{"formula": "ordered RhAl0.5Ga0.5", "sg": "No. 225", "case": "1/1 SL", "xc": "PET-MAD-S 1.6 (machine-learned potential)", "shear modulus (Hill average) [GPa]": 88.20, "Young's modulus (Hill average) [GPa]": 227.8, "Poisson's ratio (Hill average)": 0.291, "longitudinal speed of sound in a polycrystal [km/s]": 5.638, "transverse speed of sound in a polycrystal [km/s]": 3.059, "elastic Debye temperature [K]": 428.6}
{"formula": "Rb2GeSeTe", "sg": "No. 11", "case": "cell parameters taken from K2GeSeTe", "xc": "DFT-PBEsol", "lowest optical phonon at the zone centre (negative if imaginary) [cm⁻¹]": 35.53}
{"formula": "gray As", "sg": "No. 166", "xc": "DFT-PBE", "bulk modulus [GPa]": 39, "experimental value": "bulk modulus 41.2 GPa (single crystal, single-crystal X-ray diffraction in helium at room temperature)"}
{"formula": "CrGeON", "sg": "No. 26", "xc": "r²SCAN and HSE06", "largest longitudinal e [C/m²]": 0.80, "largest longitudinal d [pC/N]": 9.6, "largest shear d [pC/N]": 8.3, "size of hydrostatic d [pC/N]": 16.4, "largest longitudinal g [mV m/N]": 80.8, "largest thickness coupling k2 [%]": 6.5}
{"formula": "Sr2PtSe", "sg": "No. 166", "xc": "DFT-PBEsol", "lowest optical phonon at the zone centre (negative if imaginary) [cm⁻¹]": 79.74}
{"formula": "CaLa2IrO6", "sg": "No. 14", "xc": "DFT-r2SCAN", "elastic constant (C46) [GPa]": 8.4}
{"formula": "alpha-NaVO3", "sg": "C2/c", "xc": "DFT-r2SCAN", "elastic constant (C44) [GPa]": 19.6, "elastic constant (C55) [GPa]": 21.5, "elastic constant (C66) [GPa]": 27.1, "elastic constant (C15) [GPa]": 5.1, "elastic constant (C25) [GPa]": 3.2, "elastic constant (C35) [GPa]": 4.5}
{"formula": "Cu3Te2", "sg": "P21/m", "xc": "DFT-r2SCAN", "resistivity times mean free path along worst axis [×10⁻¹⁶ Ω m²]": 45.1}
{"formula": "In5Sb", "sg": "No. 189", "xc": "DFT-r2SCAN", "interband ε2 (3 eV)": 6.1, "interband ε2 (5 eV)": 1.5}
{"formula": "Cu6FeSnS8", "sg": "No. 216", "xc": "DFT-r2SCAN", "log moment slope with log volume": 1.09, "hydrostatic bulk modulus [GPa]": 82.6}
{"formula": "Sc3GaO6", "sg": "No. 148", "case": "600 K", "xc": "DFT-r2SCAN", "median free path (heat carriers) [nm]": 26, "median speed (heat carriers) [km/s]": 4.2, "median lifetime (heat carriers) [ps]": 5.7}
{"formula": "ScPt–InP (100) interface", "xc": "DFT-r2SCAN", "interface energy [J/m²]": 0.28}